Simulation summary

We ran r2SCAN+D3 on BiICl2 (space group No. 62) and found that its heat of formation is -0.93 eV atom⁻¹. When stannous chloride (SnCl2) (space group No. 62) is calculated with DFT-PBE, the atomic volume is 30.9 Å³ per atom. When it is measured, the volume is 26.49 Å³/atom (diffraction).